Calculated properties

## Ga3Se3S in R-3m
SevenNet-0 (machine-learned potential) results
remark: without LO-TO splitting
highest-frequency Γ mode without LO–TO splitting: 245 cm⁻¹

## TiCdCl6 in R-3
PET-OMat-S (machine-learned potential) results
remark: without LO-TO splitting
highest-frequency Γ mode without LO–TO splitting: 324 cm⁻¹

## aluminum oxyhydroxide (AlO(OH)) in Cmc21
r2SCAN+rVV10 results
remark: without LO-TO splitting
highest-frequency Γ mode without LO–TO splitting: 3302 cm⁻¹
experiment: highest zone-centre phonon = 3290 cm⁻¹ (boehmite, orthorhombic, powder, 300 K, FTIR)

## GaSeH in P1
rev-vdW-DF2 results
remark: without LO-TO splitting
highest-frequency Γ mode without LO–TO splitting: 4724 cm⁻¹

## MoW2TaP4 in P3m1
PBEsol results
remark: without LO-TO splitting
highest-frequency Γ mode without LO–TO splitting: 450 cm⁻¹

## ScNiTlF6 in P312
CHGNet 0.3.0 (machine-learned potential) results
remark: without LO-TO splitting
highest-frequency Γ mode without LO–TO splitting: 500 cm⁻¹

## AlGaNbTi in Pmmm, +2% (100) biaxial strain, out-of-plane dimension fixed
PBEsol results
remark: without LO-TO splitting
highest-frequency Γ mode without LO–TO splitting: 305 cm⁻¹

## Ir3Co4 in Imm2
SevenNet-0 (machine-learned potential) results
remark: not the ground state; without LO-TO splitting
highest-frequency Γ mode without LO–TO splitting: 215 cm⁻¹